| Compound | Space group | Case | experiment | Theory | Remark | Result |
|---|---|---|---|---|---|---|
| TmCuSi | P6₃/mmc | - | volume 17.69 Å³/atom (diffraction) | r²SCAN | - | cell volume per atom 18 A^3/atom |
| Ru₂MnSb | Fm-3m | - | - | r²SCAN | - | formation energy from the elements -0.2 eV/atom |
| Ca4Mn2Al2O11 | Fmmm | - | - | r2SCAN+U | - | formation energy relative to the convex hull 43 meV per atom; density ρ 4.02 g/cm³ |
| SmAu₂Sn | Fm-3m | - | - | r²SCAN | - | cell volume per atom 22 A^3/atom |
| A15 Mo3Si | Pm-3n | (221) surface | - | r²SCAN | - | E_vac − EF 4.2 eV |
| Cd₃Se₂S | Cc | (0 1 0) surface plane | - | r2SCAN+rVV10 | - | surface energy σ 0.5 J m-2 |
| KNa₂CuBr₄ | Cmcm | - | - | r2SCAN+rVV10 | - | cell volume per atom 27 A^3/atom |
| Ba₂MgC₆O₆N₆ | R-3 | N-site vacancy, in equilibrium with the phases into which the crystal would decompose | - | r2SCAN with HSE06 band edges | further charges may be stable | defect formation energy E^f for a mid-gap Fermi level 2.29 eV |
| Cu₂ZnPbS₂Se₂ | Fmm2 | - | - | r²SCAN | - | formation energy from the elements -0.4 eV/atom |
| Al₃S₂ | R-3m | - | - | PBEsol | without LO-TO splitting | highest Γ-point phonon frequency 358 1/cm |
| Sc₂ZrZn₃ | P4/mmm | - | - | r²SCAN | - | ε1 at 633 nm 3.7; imaginary relative permittivity (2nk) at 633 nm 21 |
| C₂H₆Zn | P2₁/c | - | volume 10.61 Å³/atom (150 K, diffraction) | rVV10 | - | cell volume per atom 10 A^3/atom |